Simulation summary

## MgInGa₄S₈ (space group No. 216), -1% uniaxial strain along [111]
LAK results
density of states within about 0.4 eV of the Fermi level: 0.180 states/eV per atom

## TiNbMo₂O₆ (space group No. 146), at 5 GPa
r2SCAN results
lattice constant a: 4.924 Å
lattice constant c: 15.48 Å
density: 6.571 g/cm³
mean distance to the nearest neighbour: 2.014 Å
shortest distance from Ti to its first shell of neighbours: 1.947 Å
longest distance from Ti to its first shell of neighbours: 2.074 Å

## Sc₄SeTe₂ (space group No. 166), -1% biaxial strain in the (11-20) plane
PET-OMat-S (machine-learned potential) results
energy relative to the unstrained cell: 1.872 meV/atom
mean in-plane stress, positive in tension: -1.230 GPa

## Ti₅Zn₂Ga₅ (space group No. 12)
PBEsol results
density of states within about 0.4 eV of the Fermi level: 0.612 states/eV per atom

## FePdAu (space group No. 12)
r2SCAN with spin–orbit coupling results
orbital moments (spins along b, Pd): 0.030 μB
orbital moments (spins along b, Au): 0.025 μB

## Cu₂MgSiSe₃S (space group No. 8), phosphorus atom occupying a silicon lattice site (PSi)
r2SCAN with HSE06 band edges results
unpaired electrons (charge +1): 0.00
unpaired electrons (charge 0): 1
unpaired electrons (charge -1): 0.00

## Ru₂RhCoAl₄ (space group No. 160), (11-20)-oriented surface, 4.2 Å film
r2SCAN+SOC results
work function: 4.65 eV

## TaVMoRu (space group P4mm)
LDA results
density of states within about 0.2 eV of the Fermi level: 0.484 states/eV per atom
mean Fermi velocity: 3.755 10⁵ m/s

## Cu3ScTe4 (space group P-43m)
r2SCAN+rVV10 results
field gradient's asymmetry (Te): 0.00

## LaZr₂F₁₁ (space group No. 72)
r2SCAN results
mean Bader basin volume (La): 17.8 Å³
mean Bader basin volume (Zr): 9.7 Å³
mean Bader basin volume (F): 15.2 Å³

## Ag₂HgSiS₃Te (space group No. 8)
MACE-MPA-0 (machine-learned potential) results
remark: without LO-TO splitting
top optical phonon: 443 cm⁻¹

## BaNb₂O₆ (space group No. 55)
MACE-MPA-0 (machine-learned potential) results
volume: 14.6 Å³ per atom
experimental value: BaNb2O6 (P21/c): volume = 13.86 Å³/atom (diffraction)

## Ca2ScRhO6 (space group P21/c)
r2SCAN results
energy of formation: -2.58 eV per atom

## RbTl₂BSe₃ (space group No. 11)
HSE06 results
calculated least direct gap: 1.70 eV
calculated band gap with spin-orbit coupling: 1.47 eV
calculated least direct gap with spin-orbit coupling: 1.47 eV

## CsRbLi₂GeO₄ (space group No. 2), on the lattice of CsRbLi2SiO4
r2SCAN results
calculated band gap: 4.74 eV

## SiI₃At (space group No. 31)
HSE06+D3 results
calculated smallest direct gap: 3.344 eV
hole mass (harmonic mean over directions): 1.231 m_e

## Y₂SeS (space group No. 160)
r2SCAN results
mean Bader basin volume (Y): 16.4 Å³
mean Bader basin volume (Se): 31.2 Å³
mean Bader basin volume (S): 26.9 Å³

## BaMg₂Au₂Sn₂ (space group No. 166)
r2SCAN results
volume: 25.1 Å³ per atom

## a-GeO₂, molybdenum atom occupying a germanium site (MoGe), mean over sites
HSE06 results
remark: this method failed its lab check; a learned potential made the glass
transition level above valence band (+2/+1): 2.00 eV
transition level below conduction band (+2/+1): 3.22 eV
transition level above valence band (+1/0): 3.62 eV
transition level below conduction band (+1/0): 1.60 eV
transition level above valence band (0/-1): 4.91 eV
transition level below conduction band (0/-1): 0.31 eV

## Sn₂TeBr₂ (space group No. 166)
r2SCAN+rVV10 results
electrons per atom (filled shells, Sn 5s): 1.9
band centre from the valence band top (filled shells, Sn 5s): -5.75 eV
electrons per atom (filled shells, Sn 5p): 1.7
electrons per atom (filled shells, Te 5s): 1.8
band centre from the valence band top (filled shells, Te 5s): -11.07 eV
electrons per atom (filled shells, Te 5p): 4.4

## K₃Na₃HgF₈ (space group No. 166)
r2SCAN results
energy above hull: 44 meV/atom
cohesive energy: 3.54 eV/atom
density: 3.63 g/cm³
formation energy with spin-orbit coupling: -2.648 eV/atom

## Ba₂CuZn (space group No. 38)
r2SCAN results
wavelength (dip in reflectance): 420 nm
reflectance (dip in reflectance): 40 %

## CaAl2Si2-type BaMg2As2 (space group P-3m1), at 600 K
r2SCAN+rVV10 results
lattice thermal conductivity (a): 3.4 W/(m K)
lattice thermal conductivity (b): 3.4 W/(m K)
lattice thermal conductivity (c): 2.7 W/(m K)

## NbNiSe3 (space group P21/m)
r2SCAN+rVV10 results
states at the Fermi level: 0.43 per eV per atom